Simulation summary

We ran r²SCAN on L12 Ir$_3$Zr [Pm$\bar{3}$m] and found that its mean atomic volume is 15 A^3/atom. In experiments on it, the volume is 15.33 Å³/atom (diffraction).